rock-salt ZnO (Fm-3m)
functional: r2SCAN
compression modulus: 193 GPa
observed: bulk modulus = 191 GPa (powder, 300 K, X-ray P-V-T Birch-Murnaghan fit)

IrB$_3$ (P$\bar{6}$m2, No. 187)
functional: r2SCAN
unscreened plasma frequency: 7.11 eV
root-mean-square Fermi velocity: 6.81 ×10⁵ m/s
figure of merit ρ$_{0λ}$: 6.95 ×10⁻¹⁶ Ω m²
smallest principal plasma frequency: 5.24 eV
largest principal plasma frequency: 9.84 eV
ρλ product along the best axis: 3.89 ×10⁻¹⁶ Ω m²